| Formula | Space group | System | Theory | Remark | Result | measured |
|---|---|---|---|---|---|---|
| Mg₃BN₃ | P4/mmm, tetragonal | point defect O_N, site 1c at 0.5 0.5 0, in the growth that favours it most | r²SCAN with HSE06 band edges | - | formation energy with Fermi level at valence band top (charge +1) -1.37 eV | - |
| La₃Ni₂Ru | P4/mmm, tetragonal | - | r2SCAN | - | energy of formation -0.17 eV per atom | - |
| YRu₂Ge₂ | I4/mmm, tetragonal | - | r2SCAN | - | rms displacement at 298 K (Y, c) 0.095 Å; rms displacement at 298 K (Y, perpendicular to c) 0.086 Å; rms displacement at 298 K (Ru, c) 0.077 Å; rms displacement at 298 K (Ru, perpendicular to c) 0.061 Å; rms displacement at 298 K (Ge, c) 0.073 Å; rms displacement at 298 K (Ge, perpendicular to c) 0.068 Å | - |
| BiScS₃ | P2₁/m, monoclinic | free holes | r²SCAN + spin-orbit coupling | The undoped crystal's own electrons and holes change the coefficient by 10 μV/K or more up to 10¹⁸ per cm³ at 900 K, and the second set's often at heavier doping and lower temperature too. Those values hang on the gap, and on giving electrons and holes the same relaxation time. r2SCAN usually makes a gap too narrow. HSE06 gives these bands a gap of 1.39 eV | Seebeck coefficient at 900 K (doping 1e+18 per cm³) 567 μV/K; Seebeck coefficient at 900 K (doping 1e+19 per cm³) 448 μV/K; Seebeck coefficient at 900 K (doping 1e+20 per cm³) 253 μV/K; Seebeck coefficient at 900 K (doping 1e+21 per cm³) 84 μV/K | - |
| Mg₄Rh₇Sb₆ | Im3̄m, cubic | - | r2SCAN | - | shear modulus 66.7 GPa; Young's modulus 171 GPa; Poisson ratio 0.28; density 8.36 g/cm³; hydrostatic bulk modulus 130 GPa; universal anisotropy index 0.02 | - |
| (NH₄)₂NbOF₅ | C2/c, monoclinic | - | r²SCAN+rVV10 | - | volume 8.8 Å³ per atom | (NH4)2NbOF5 (Cc): volume = 9.11 Å³/atom (198 K, diffraction) |
| Ca₂BiO₄ | Fd3̄m, cubic | - | r2SCAN | - | energy above hull 77 meV/atom; cohesive energy 4.84 eV/atom; density 5.38 g/cm³; formation energy with spin-orbit coupling -2.229 eV/atom | - |
| Hf₂V₃Mn | R3̄m, rhombohedral | - | r2SCAN | - | field gradient Vzz (Hf) 0.23 ×10²¹ V/m²; field gradient's asymmetry (Hf) 0.00; quadrupole coupling size (Hf) 18.8 MHz; highest NQR line (Hf) 4.04 MHz; field gradient Vzz (V) -0.88 ×10²¹ V/m²; field gradient's asymmetry (V) 0.35 | - |
| ZrSi₂O₆ | C2/c, monoclinic | point defect V_O, site 8f at 0.14 0.5 0.96, in the growth that favours it most | r²SCAN with HSE06 band edges | further charges may be stable | formation energy with Fermi level at valence band top (charge +2) -6.36 eV; formation energy with Fermi level at valence band top (charge 0) 1.32 eV; formation energy with Fermi level at valence band top (charge -1) 7.57 eV | - |
| FeCo | Fd3̄m, cubic | - | r2SCAN | - | rms displacement along one axis at 298 K (Fe) 0.060 Å; rms displacement along one axis at 298 K (Co) 0.061 Å | - |
| Ba₅Mo₂O₁₀ | Cc, monoclinic | - | r2SCAN | - | Curie Weiss temperature -214 K | - |
| C₇H₆FNO₄ | C2/c, monoclinic | - | HSE06 | - | theoretical band gap 4.82 eV | - |